DFT results

LaAgOSe [P4/nmm] | HSE06 | volume: 20.1 Å³ per atom
CsRbCdZn2O4 [Cm] | r2SCAN | volume: 16.8 Å³ per atom
Ag2CrO4 [Pnma] | PBE | volume: 14.5 Å³ per atom [observed: volume 13.99 Å³/atom (diffraction)]
SrAg3Ga3 [P21/m] | r2SCAN | volume: 20.9 Å³ per atom